compound; symmetry; case; observed; theory; remark; result
ordered Pt₂Ge₀.₅Si₀.₅; P4/mmm, tetragonal; -; -; HSE06; without LO-TO splitting; highest-frequency Γ mode without LO–TO splitting 390 cm-1
Al₃BNP₃; Cm, monoclinic; (010) biaxial strain, ε = +1%; -; PBEsol; -; "elastic strain energy 2.163 meV per atom; average in-plane stress (σxx + σyy)/2 (tensile > 0) 2.310 GPa"
Nb4GeB2P; P-6m2; -; -; r2SCAN; -; "reflectivity (450 nm) 45 %; reflectivity (550 nm) 49 %; reflectivity (633 nm) 54 %; reflectivity (650 nm) 53 %"
IrCo₃Se₈; C2/m, monoclinic; -; -; r2SCAN+rVV10; -; theoretical bandgap energy 0.00 eV
Mg₃Se₂S; Cmc2₁, orthorhombic; -; -; r2SCAN; -; total magnetic moment per atom 0.00 μ_B/atom
RhKF₅; Imma, orthorhombic; -; -; r2SCAN shifted to the HSE06 gap; -; "refractive index n along [100] at λ = 589 nm 1.68; refractive index along the b axis at 589 nm 1.72; index of refraction for c-polarized light (589 nm) 1.73"
β-GaS; -; -; thermal conductivity 10 W/(m K) (single crystal, in the basal plane, 295 K, steady-state heat flow); rev-vdW-DF2; -; "lowest optical phonon frequency at Γ (imaginary shown as negative) 29.36 cm-1; average lattice thermal conductivity at 300 K 20.41 W/(m K); phonon thermal conductivity perpendicular to the c-axis at 300 K 29.64 W/(m K); lattice thermal conductivity parallel to c (300 K) 1.975 W/(m K); average lattice thermal conductivity of the isotopically pure crystal at 300 K 21.80 W/(m K)"
Pm-3m ZrRh3(111) on P63/mmc MoS2(0001); -; -; -; r2SCAN+rVV10; this method failed a lab check: work of separation; work per unit area to separate the interface into two free surfaces 1.97 J m-2
ScY₃Se₄; Cmmm, orthorhombic; -; -; r2SCAN; -; "L* 78; a* 4; color parameter b* 49; CIELAB chroma C* 49"
NiCo₂Ta; I4̄m2, tetragonal; -; -; r2SCAN + spin-orbit coupling; -; magnetic polarization J (spin only) 0.50 T
Bi₂GeO₅; Cm, monoclinic; -; -; r2SCAN; signs depend on the cell's orientation; "piezoelectric modulus d31 8.1 pC/N; piezoelectric modulus d32 11.9 pC/N; piezoelectric modulus d33 -43.8 pC/N; piezoelectric modulus d35 -24.2 pC/N"
LBO (LiB₃O₅); -; -; refractive index 1.6 (single crystal), size of the birefringence 0.045 (single crystal, approximate); r2SCAN; -; "clamped-ion dielectric permittivity ε(∞) 2.56; ε_ion 2.99; real part of the refractive index 1.60; optical anisotropy Δn 0.044; normal-incidence reflectance below the band gap 0.053; high-frequency polarizability α∞ 6.53 Å³ per formula unit"
Zn₄AgAu₅; P4/mmm, tetragonal; In incorporated on the Zn sublattice (8-fold site), substituted fraction x = 1/16; -; r2SCAN; -; energy of substitution 0.39 eV
AuPt₉V₂; P4/mmm, tetragonal; -; -; r2SCAN; -; "V 3d partial density of states at the Fermi level per eV per V atom 1.28; Pt 5d partial density of states at the Fermi level per eV per Pt atom 0.83; Au 5d partial density of states at the Fermi level per eV per Au atom 0.29"
SnAu₂Na₂; C2/c, monoclinic; -; -; r2SCAN; -; E_f -0.37 eV per atom
TiNb2B2; P4/mbm; -; -; r2SCAN; -; "L* 79; a* 0.00; color parameter b* 5; CIELAB chroma C* 5"